compound & symmetry & case & method & remark & result & observed \\
\hline
CuPt-ordered Ga₂AsP & - & electrons as charge carriers & HSE06 + spin-orbit coupling & - & maximum power factor per unit relaxation time (PF/τ) at 300 K 22 ×10¹⁰ W/(m K² s); maximum power factor per unit relaxation time (PF/τ) at 600 K 78 ×10¹⁰ W/(m K² s); maximum power factor per unit relaxation time (PF/τ) at 900 K 150 ×10¹⁰ W/(m K² s) & - \\
cubic Fe (100)/tetragonal Ba₃In₂O₆ (001) & - & - & r2SCAN+rVV10 & - & shortest nearest-neighbour distance across the interface 1.90 Å; interface dipole Δ 1.19 eV & - \\
CuSe & Pmmn, #59 & with the lattice vectors of CuTe & LDA & - & calculated bandgap energy 0.00 eV & - \\
Ge₃As₂Te₆ & R3m, #160 & holes in the valence band & r2SCAN + spin-orbit coupling & The undoped crystal's own electrons and holes change the coefficient by 10 μV/K or more up to 10²⁰ per cm³ at 300 K, up to 10²⁰ at 600 K and up to 10²⁰ at 900 K, and the second set's often at heavier doping and lower temperature too. Those values hang on the overlap, and on giving electrons and holes the same relaxation time. r2SCAN can close a real gap. HSE06 gives these bands no gap & Seebeck coefficient (1e+18 cm⁻³ doping, 300 K) 48 uV/K; Seebeck coefficient (1e+19 cm⁻³ doping, 300 K) 49 uV/K; Seebeck coefficient (1e+20 cm⁻³ doping, 300 K) 47 uV/K & - \\
Ba2AgAu3Sb4 & P-4m2 & - & r2SCAN+rVV10 & - & zz component of the Ba electric-field-gradient tensor in its principal axis system 2.19 ×10²¹ V/m²; Ba quadrupolar asymmetry parameter η_Q 0.19; magnitude of C_Q(Ba) 12.5 MHz; Ba NQR frequency ν_NQR (highest line) 6.27 MHz; zz component of the Ag electric-field-gradient tensor in its principal axis system -1.91 ×10²¹ V/m²; Ag quadrupolar asymmetry parameter η_Q 0.00 & - \\
T2-MgAl2C2 & P-3m1 & - & r²SCAN & - & volume per atom 11.4 Å³/atom & volume = 11.49 Å³/atom (298 K, diffraction) \\
CaNi₂GeP & I4mm, #107 & - & r²SCAN & - & wavelength of the reflectance dip 630 nm; R_min at the reflectivity dip 36 % & - \\
LaAgSeTe & P2₁/c, #14 & - & HSE06 & - & calculated widest gap in the density of states around E_F 1.237 eV; calculated gap between the highest occupied and lowest unoccupied levels 1.237 eV & - \\